Calculated properties

1. Li2PbSnS4 (space group I-42m): r2SCAN+rVV10 dn_avg/dP 21.16 10⁻³ per GPa, largest stress-optical coefficient 54.79 per TPa, maximum acousto-optical figure of merit n⁶p²/(ρv³) for longitudinal sound waves 75.8 10⁻¹⁵ s³/kg, maximum Brillouin figure of merit n⁷p²/(ρv) 892.5 10⁻⁹ m² s/kg
2. CsRbZrF6 (space group P-3m1), +1.5% uniaxial strain along [1-100], other dimensions held: DFT-PBE effective mass of electrons 3.44 m_e
3. CsIn3As2Te2 (space group I-4m2, no. 119): r2SCAN+rVV10 density 5.44 g/cm^3, energy relative to competing phases 23 meV atom⁻¹, atomisation energy per atom 3.10 eV atom⁻¹
4. Tm2Cd5Zn2 (space group C2/m, no. 12): DFT (r2SCAN) (remark: 4f moments left out) net spin moment 0.0 μB per atom
5. LiErS2 (space group R-3m, no. 166): rev-vdW-DF2 formation energy from the elements -2.0 eV atom⁻¹
6. ordered Zr0.5Ti0.5N (space group R-3m, no. 166): phonons alone in r2SCAN, at 300 K electron mean free path λ at 300 K (r2SCAN) 3.7 nm
7. Na (space group P6_3/mmc, no. 194): DFT (r2SCAN) C13 3.02 GPa, C33 15.92 GPa, C44 2.20 GPa, direction-averaged ωp 6.102 eV, Drude plasma frequency for light polarized in the basal plane 6.110 eV, intraband plasma energy for polarisation parallel to the c axis 6.084 eV [expt.: Na (Im-3m): plasma energy = 5.7 eV (by fitting optical data), plasma energy = 5.91 eV (from optical plasma edge, core polarisation neglected)]
8. YGaN2 (space group P-4m2, no. 115), under biaxial strain of +1.5% in the (110) plane: PW91 effective mass of electrons 0.22 m_e